With LDA, we obtain for carbon disulfide (Cmce, #64) (at p = 6 GPa) a lowest zone-center optical phonon frequency (negative if imaginary) of 95.38 cm⁻¹.
With PBEsol, we obtain for ordered Ba₀.₅Sr₀.₅TaNS₂ (I4mm, #107) a lowest zone-center optical phonon frequency (negative if imaginary) of -81.76 cm⁻¹.
Calculations on Ni₄PtAl₅ (P4/mmm, #123) with PBEsol yield a lowest zone-center optical phonon frequency (negative if imaginary) of 69.82 cm⁻¹.
With PET-MAD-S 1.6 (machine-learned potential), we obtain for ordered CuGe₀.₅Si₀.₅As₂ (I-42m, #121) a lowest zone-center optical phonon frequency (negative if imaginary) of 92.37 cm⁻¹.
With r²SCAN, we obtain for Zr₅Nb (C2/m, #12) a lowest zone-center optical phonon frequency (negative if imaginary) of -59.42 cm⁻¹.
Calculations on Y₂Fe₂CSi₂ (C2/m, #12) with HSE06 yield a lowest zone-center optical phonon frequency (negative if imaginary) of 157.3 cm⁻¹.
Calculations on SrMg₂Zn₂ (I4/mmm, #139) with PET-OMat-S (machine-learned potential) yield a lowest zone-center optical phonon frequency (negative if imaginary) of 97.63 cm⁻¹.
Calculations on AgHg₂GaS₄ (I-42m, #121) with PET-MAD-S 1.6 (machine-learned potential) yield a lowest zone-center optical phonon frequency (negative if imaginary) of 23.75 cm⁻¹.
With r²SCAN, we obtain for Lu₄SnC₂Bi (P-6m2, #187) (with the lattice vectors of Lu₄SnC₂Sb) a lowest zone-center optical phonon frequency (negative if imaginary) of 41.32 cm⁻¹.
Calculations on V₂NbMoC₃ (R3m, #160) with SevenNet-l3i5 (machine-learned potential) yield a lowest zone-center optical phonon frequency (negative if imaginary) of 89.94 cm⁻¹.
Calculations on ordered Mg₀.₂₅Zn₀.₇₅Se₀.₅S₀.₂₅Te₀.₂₅ (Cm, #8) with r²SCAN yield a lowest zone-center optical phonon frequency (negative if imaginary) of 67.92 cm⁻¹.
With PET-OMat-S (machine-learned potential), we obtain for Ti₅CrN₆ (C2/m, #12) (remark: not the ground state) a lowest zone-center optical phonon frequency (negative if imaginary) of 90.79 cm⁻¹.
Calculations on WCo₅ (P-62m, #189) (with the lattice vectors of CuCo₅) with r²SCAN yield a lowest zone-center optical phonon frequency (negative if imaginary) of 154.7 cm⁻¹.
With r²SCAN, we obtain for Na₂Li₂PtO₄ (C2/m, #12) a lowest zone-center optical phonon frequency (negative if imaginary) of 162.1 cm⁻¹, a one-third of the trace of the high-frequency dielectric tensor of 3.947 and a long-wavelength refractive index n∞ averaged over polarisation directions of 1.987.
Calculations on TlTaF6 (Fm-3m) with PBEsol (remark: doubtful: two programs disagree under PBEsol) yield a lowest zone-center optical phonon frequency (negative if imaginary) of -28.48 cm⁻¹.
Calculations on LaPdSn4 (Cmcm) with PET-OMAD-S (machine-learned potential) yield a lowest zone-center optical phonon frequency (negative if imaginary) of 33.71 cm⁻¹.
With HSE06, we obtain for SrLaIr (P3m1, #156) a lowest zone-center optical phonon frequency (negative if imaginary) of 80.71 cm⁻¹.
Calculations on strontium orthogermanate (I4/mmm, #139) ((001)-plane biaxial strain: +2%, cell clamped out of plane) with r²SCAN yield a lowest zone-center optical phonon frequency (negative if imaginary) of 120.0 cm⁻¹, a one-third of the trace of the high-frequency dielectric tensor of 3.760, a long-wavelength refractive index n∞ averaged over polarisation directions of 1.939 and a birefringence Δn (ne − no) of -0.017.
With PET-MAD-S 1.6+D3(BJ) (machine-learned potential), we obtain for ordered CuInS₁.₅Te₀.₅ (C2, #5) (applied [100]–[010] shear of +1.2%) a lowest zone-center optical phonon frequency (negative if imaginary) of 59.49 cm⁻¹.
Calculations on TaRuCo (P6₃/mmc, #194) (-3% axial strain in the [0001] direction) with MACE-MPA-0 (machine-learned potential) yield a lowest zone-center optical phonon frequency (negative if imaginary) of 91.37 cm⁻¹.
With PBEsol, we obtain for aluminum antimonide (P4₂/mnm, #136) (-1% axial strain in the [110] direction) a lowest zone-center optical phonon frequency (negative if imaginary) of 11.42 cm⁻¹, a directionally averaged lattice thermal conductivity κL at 300 K of 11.45 W m-1 K-1, an in-plane (⊥ c) lattice thermal conductivity at 300 K of 9.994 W m-1 K-1, a κph ∥ c at 300 K of 14.35 W m-1 K-1 and an isotropic average of the lattice thermal conductivity tensor at 300 K in the absence of isotopic disorder of 11.57 W m-1 K-1. When unstrained AlSb (F-43m) is measured, the thermal conductivity is 56 W/(m K) (300 K), the thermal conductivity is 57 W/(m K) (300 K, handbook value) and the thermal conductivity is 0.57 W/(cm K) (300 K, lattice part).
Calculations on TiAuIn₂ (P4/mmm, #123) (uniaxially strained by -3.6% along [001], zero transverse strain) with PBEsol yield a lowest zone-center optical phonon frequency (negative if imaginary) of 66.78 cm⁻¹.
With PBEsol, we obtain for Rb3ClI2 (P-3m1) a lowest zone-center optical phonon frequency (negative if imaginary) of 39.39 cm⁻¹, a one-third of the trace of the high-frequency dielectric tensor of 2.753, a long-wavelength refractive index n∞ averaged over polarisation directions of 1.659 and a birefringence Δn (ne − no) of -0.007.
Calculations on Ga3Se2 (R-3m) with SevenNet-0 (machine-learned potential) (remark: doubtful: it relaxed to a cell whose proportions differ from the given one's by over 8%) yield a lowest zone-center optical phonon frequency (negative if imaginary) of -30.55 cm⁻¹.
Calculations on MoRuIrO6 (P3m1) (+0.5% biaxial strain in the (0001) plane) with r²SCAN yield a lowest zone-center optical phonon frequency (negative if imaginary) of 149.6 cm⁻¹.
Calculations on SrBi₂O₆ (P-31m, #162) (at p = 6 GPa) with r²SCAN yield a lowest zone-center optical phonon frequency (negative if imaginary) of 77.25 cm⁻¹, a one-third of the trace of the high-frequency dielectric tensor of 4.098, a long-wavelength refractive index n∞ averaged over polarisation directions of 2.025 and a birefringence Δn (ne − no) of -0.285.
With r²SCAN, we obtain for BaZrO3 (I4/mcm) (+3% biaxial strain in the (001) plane, other dimensions held) a lowest zone-center optical phonon frequency (negative if imaginary) of 32.81 cm⁻¹, a one-third of the trace of the high-frequency dielectric tensor of 4.483, a long-wavelength refractive index n∞ averaged over polarisation directions of 2.117 and a birefringence Δn (ne − no) of 0.009. Experiment gives unstrained BaZrO3 (Pm-3m) an electronic permittivity of 4.
Calculations on TiPdIrAu (I-4m2, #119) with PBEsol yield a lowest zone-center optical phonon frequency (negative if imaginary) of 115.3 cm⁻¹, an e-ph resistivity at 300 K (I ∥ ab) of 22.09 micro-ohm cm, a phonon-limited electrical resistivity ρc at 300 K of 11.00 micro-ohm cm, an electron-phonon coupling strength λ of 0.283 and a mean free path le of conduction electrons at 300 K of 8.911 nm.
Calculations on Hf₂GaSb₃ (P-4m2, #115) (at p = 3 GPa) with HISS yield a lowest zone-center optical phonon frequency (negative if imaginary) of 83.89 cm⁻¹.
Calculations on Mn₂VAl₃ (P4/mmm, #123) with MACE-MPA-0 (machine-learned potential) yield a lowest zone-center optical phonon frequency (negative if imaginary) of 121.1 cm⁻¹.
Calculations on ZnAl₂SnN₄ (I-4, #82) with r2SCAN+D3(BJ) yield a lowest zone-center optical phonon frequency (negative if imaginary) of 174.2 cm⁻¹, a one-third of the trace of the high-frequency dielectric tensor of 5.254, a long-wavelength refractive index n∞ averaged over polarisation directions of 2.292 and a birefringence Δn (ne − no) of -0.016.
With PBEsol, we obtain for BeZn4Se2Te3 (Cm) (at 3 GPa) a lowest zone-center optical phonon frequency (negative if imaginary) of 43.28 cm⁻¹, a one-third of the trace of the high-frequency dielectric tensor of 8.174 and a long-wavelength refractive index n∞ averaged over polarisation directions of 2.859.